1. rock salt thallium(I) chloride: DFT (PBEsol) direction-averaged optical dielectric constant 4.666, long-wavelength refractive index n∞ averaged over polarisation directions 2.160, extraordinary minus ordinary refractive index 0.000 [experiment: TlCl (Pm-3m): electronic permittivity = 4.76 (293 K); TlCl (cubic, Pm-3m): refractive index = 2.247 (at 589 nm)]
2. silver tantalum sulfide Ag3TaS4 (#215): r²SCAN+rVV10 cell volume per atom 27 Å3/atom
3. intermetallic Lu2Rh15In2 (#166): r2SCAN meta-GGA E_form -0.2 eV/atom
4. lanthanum zinc oxide La2ZnO4 (#139): r2SCAN meta-GGA me* 0.36 m₀
5. indium aluminum nitride In2AlN3 (#156): DFT (PBE) (remark: doubtful: it includes the strain energy of another functional's geometry) E_form -0.3 eV/atom
6. TlVO3·H2O (P21): r2SCAN meta-GGA theoretical VBM–CBM gap 2.7 eV
7. CsCrBr3 (C2/c): r²SCAN+rVV10, averaged at 300 K mean hole effective mass mh* 6.86 m₀
8. α-HAlO2: HSE06 hybrid DFT theoretical minimum vertical band gap 7.351 eV
9. TaHfVC2 (R3m): MACE-MPA-0 (machine-learned potential) Hill-averaged shear modulus GH 95.46 GPa, E_VRH 250.3 GPa, elastic stiffness coefficient c11 400.9 GPa, elastic stiffness coefficient c12 119.0 GPa, elastic stiffness coefficient c13 141.8 GPa, elastic stiffness coefficient c33 379.9 GPa
10. Ba2S3 (I41md): r²SCAN+rVV10 magnetization M 0.0 μ_B/atom
11. barium hafnium tin oxide Ba2HfSnO6 (#225): DFT (PBEsol) magnetization M 0.0 μ_B/atom
12. Mg3SbN (#194): r2SCAN meta-GGA (remark: the magnetic order is undecided) magnetization M 0.0 μ_B/atom